DFT results

We ran DFT (PBEsol) on orthorhombic TiNbCu2 (Pmmm, orthorhombic) and found that its mean atomic volume is 14.1 Å³/atom.
We ran r2SCAN meta-GGA on monoclinic BaBeSiO4 (Cm, monoclinic) and found that its mean atomic volume is 13.7 Å³/atom.
We ran HSEsol on CaCu4P2 (P42/mnm) and found that its mean atomic volume is 14.0 Å³/atom.
We ran r2SCAN meta-GGA on MnNiGe (P-62m) and found that its mean atomic volume is 13.2 Å³/atom.
We ran r²SCAN+rVV10 on orthorhombic SiCl2F2 (Fdd2, orthorhombic) and found that its mean atomic volume is 22.2 Å³/atom.
When TiPO4 (Cmcm) is measured, the volume is 11.09 Å³/atom (diffraction). When tetragonal titanium(III) phosphate (I41/amd, tetragonal) is calculated with r2SCAN meta-GGA, the mean atomic volume is 10.2 Å³/atom.
When cubic Cs3RbBr4 (Pm-3m, cubic) is calculated with PET-OMAD-S (machine-learned potential), the mean atomic volume is 45.1 Å³/atom.
We ran rev-vdW-DF2 on trigonal Zr2Te3I (P3m1, trigonal) and found that its mean atomic volume is 30.8 Å³/atom.
When Cu4ICl3 (P-43m) is calculated with GFN1-xTB (tight binding), the mean atomic volume is 22.9 Å³/atom.
When CsAg3O2 (P-3m1) is calculated with r2SCAN meta-GGA, the mean atomic volume is 25.3 Å³/atom.
We ran r²SCAN+rVV10 on Cs2TiAs2 (Ibam) and found that its mean atomic volume is 36.7 Å³/atom.
When rock-salt calcium selenide (under 6 GPa) is calculated with DFT (PBE), the mean atomic volume is 23.9 Å³/atom.
We ran rev-vdW-DF2 on monoclinic Cs2Ta3I6Cl3 (C2/m, monoclinic) and found that its mean atomic volume is 33.5 Å³/atom.
When Te2SO7 (Pmn21) is measured, the volume is 14.33 Å³/atom (diffraction). When Te2SO7 (Pmn21) is calculated with r²SCAN+rVV10, the mean atomic volume is 14.2 Å³/atom.
When AlNi (Pm-3m) is measured, the volume is 11.96 Å³/atom (diffraction). We ran CHGNet 0.3.0 (machine-learned potential) on rhombohedral AlNi (R-3m, rhombohedral) and found that its mean atomic volume is 12.5 Å³/atom.
We ran revTPSS on wurtzite MgSe (P63mc) and found that its mean atomic volume is 26.6 Å³/atom.
We ran r²SCAN+rVV10 on cubic La3Mg (Pm-3m, cubic) and found that its mean atomic volume is 33.1 Å³/atom.
We ran optB86b-vdW on orthorhombic Ca2In3I7 (Immm, orthorhombic) and found that its mean atomic volume is 41.0 Å³/atom.
We ran r2SCAN meta-GGA on cubic MgNiZnAl (F-43m, cubic) and found that its mean atomic volume is 13.9 Å³/atom.
When Ca3Lu2Hf3O12 (P1) is calculated with r2SCAN meta-GGA, the mean atomic volume is 12.8 Å³/atom.
In experiments on ZnSe (F-43m), the volume is 22.76 Å³/atom (diffraction). When zinc-blende ZnSe (F-43m) is calculated with DFT (PBEsol), the mean atomic volume is 22.4 Å³/atom.
Experimentally, InN (P63mc) at ambient pressure has a volume of 15.39 Å³/atom (diffraction). We ran AM05 on wurtzite InN (P63mc) (at 1.5 GPa) and found that its mean atomic volume is 15.4 Å³/atom.
We ran HSE06 hybrid DFT on monoclinic Ba2CdWO6 (C2/m, monoclinic) and found that its mean atomic volume is 14.6 Å³/atom.
We ran r²SCAN+rVV10 on monoclinic Zn2I3Br (C2, monoclinic) and found that its mean atomic volume is 34.4 Å³/atom.
We ran r2SCAN meta-GGA on CrSeBr (P42/mmc) and found that its mean atomic volume is 23.7 Å³/atom.
We ran DFT (PBE) on tetragonal KSnF4 (P4/mmm, tetragonal) and found that its mean atomic volume is 15.9 Å³/atom.
We ran MS2 on NbMo (Pm-3m) and found that its mean atomic volume is 16.5 Å³/atom.
We ran r2SCAN meta-GGA on triclinic RbGdCl4 (P-1, triclinic) and found that its mean atomic volume is 29.6 Å³/atom.
We ran r²SCAN+rVV10 on trigonal RaCa5Bi4 (P-3m1, trigonal) and found that its mean atomic volume is 38.2 Å³/atom.
We ran r2SCAN meta-GGA on tetragonal Na2TcF6 (P42/mnm, tetragonal) and found that its mean atomic volume is 13.9 Å³/atom.
When elpasolite Cs2KBiCl6 is calculated with r²SCAN+rVV10, the mean atomic volume is 35.2 Å³/atom.
When tetragonal Ga2AlP3 (I-4m2, tetragonal) is calculated with PBE+D3(BJ), the mean atomic volume is 20.3 Å³/atom.